Simulation summary

PBEsol+DMFT gives orthorhombic GaCo$_{5}$C$_{2}$ (Immm, #71) ((001) plane strained biaxially by +1%, remaining dimensions unchanged) a γ$_{el}$ of 26.736 mJ/(mol K²).
PBEsol+DMFT gives La4CoBi2 (Cmmm) a γ$_{el}$ of 13.321 mJ/(mol K²).
PBEsol+DMFT gives monoclinic Mo$_{3}$Ta$_{4}$ (C2/m, #12) a γ$_{el}$ of 11.648 mJ/(mol K²).
PBEsol+DMFT gives trigonal Ni$_{3}$Pt$_{2}$Co (P3m1, #156) a γ$_{el}$ of 101.70 mJ/(mol K²).
PBEsol+DMFT predicts that tetragonal Pd$_{3}$La$_{4}$O$_{8}$ (I4/mmm, #139) (+0.8% isotropic strain within the (001) plane) has a γ$_{el}$ of 12.04 mJ/(mol K²).
PBEsol+DMFT gives cubic Ni$_{2}$P (Fm$\bar{3}$m, #225) a γ$_{el}$ of 6.525 mJ/(mol K²).
PBEsol+DMFT predicts that Mn2AlB2 MAB phase (Cmmm) has a γ$_{el}$ of 19.965 mJ/(mol K²).
PBEsol+DMFT gives cubic Nb$_{2}$Lu$_{2}$O$_{7}$ (Fd$\bar{3}$m, #227) a γ$_{el}$ of 8.18 mJ/(mol K²).
PBEsol+DMFT predicts that a thin (001)-oriented layer of Al$_{8}$Rh$_{2}$Fe (slab thickness of about 11 Å, indexed in the ordered cell, Al atoms nearest the surface replaced with In) has a γ$_{el}$ of 15.18 mJ/(mol K²).
PBEsol+DMFT predicts that tetragonal Mn$_{5}$Fe (P4/mmm, #123) has a γ$_{el}$ of 43.428 mJ/(mol K²).
PBEsol+DMFT gives Co2Pt (P-3m1) a γ$_{el}$ of 48.42 mJ/(mol K²).
PBEsol+DMFT gives A15 IrTi$_{3}$ (Pm$\bar{3}$n, #223) a γ$_{el}$ of 18.880 mJ/(mol K²). Measurements on IrTi3 (Pm-3n) find a Sommerfeld coefficient of 22.48 mJ/(mol K²) (from the heat capacity, on a polycrystal).
PBEsol+DMFT predicts that monoclinic In$_{2}$NiAgAu$_{2}$ (C2, #5) has a γ$_{el}$ of 9.072 mJ/(mol K²).
PBEsol+DMFT predicts that orthorhombic CoIrNi$_{5}$Ru$_{5}$ (Imm2, #44) has a γ$_{el}$ of 77.39 mJ/(mol K²).
PBEsol+DMFT gives orthorhombic Co$_{2}$InAsP (Fmm2, #42) (constrained to the MgCo$_{2}$AsP lattice) a γ$_{el}$ of 12.355 mJ/(mol K²).
PBEsol+DMFT predicts that HfPtNi4 (F-43m) (+2.25% shear strain between [001] and [110]) has a γ$_{el}$ of 20.220 mJ/(mol K²).
PBEsol+DMFT gives monoclinic Zn$_{3}$Fe$_{3}$Sc$_{6}$B$_{2}$C (C2/m, #12) a γ$_{el}$ of 33.55 mJ/(mol K²).
PBEsol+DMFT gives VWMoSi6 (Fmm2) a γ$_{el}$ of 8.109 mJ/(mol K²).
PBEsol+DMFT predicts that the (110) surface of TiW3 (Fm-3m) (4.4 Å film) has a γ$_{el}$ of 10.168 mJ/(mol K²).
PBEsol+DMFT gives Ti3InN (Pm-3m) a γ$_{el}$ of 13.995 mJ/(mol K²).
PBEsol+DMFT gives the tetragonal Fe$_{3}$Ti$_{2}$Zr(110) surface (P4/mmm, #123) (6.3 Å thin film) a γ$_{el}$ of 26.976 mJ/(mol K²).
PBEsol+DMFT gives tetragonal ZnRu$_{2}$W (P4/mmm, #123) a γ$_{el}$ of 5.264 mJ/(mol K²).
PBEsol+DMFT gives Sc2Mn4SiGeC2 (Amm2) (+6.75% shear strain between [100] and [001]) a γ$_{el}$ of 85.41 mJ/(mol K²).
PBEsol+DMFT predicts that cubic Al$_{4}$RuCo$_{3}$ (Im$\bar{3}$m, #229) has a γ$_{el}$ of 5.944 mJ/(mol K²).
PBEsol+DMFT gives TiCuAl4 (I4/mmm) a γ$_{el}$ of 18.084 mJ/(mol K²).
PBEsol+DMFT gives hexagonal SnZn$_{3}$RhLa$_{3}$Ge (P$\bar{6}$, #174) a γ$_{el}$ of 9.351 mJ/(mol K²).
PBEsol+DMFT gives the tantalum titanium platinum selenide TaTiPtSe6 (Cm) a γ$_{el}$ of 12.411 mJ/(mol K²).
PBEsol+DMFT gives V8W (I4/mmm) a γ$_{el}$ of 40.770 mJ/(mol K²).
PBEsol+DMFT gives tetragonal VTaSi$_{2}$As$_{2}$ (P4mm, #99) ((110) plane strained biaxially by +3.6%, remaining dimensions unchanged) a γ$_{el}$ of 4.098 mJ/(mol K²).
PBEsol+DMFT gives CoNiCu (P3m1) (at 4 GPa) a γ$_{el}$ of 47.19 mJ/(mol K²).
PBEsol+DMFT gives PdGe (P213) a γ$_{el}$ of 0.964 mJ/(mol K²).
PBEsol+DMFT predicts that tetragonal Ni$_{3}$Pt$_{2}$Co$_{2}$ (I4/mmm, #139) has a γ$_{el}$ of 191.38 mJ/(mol K²).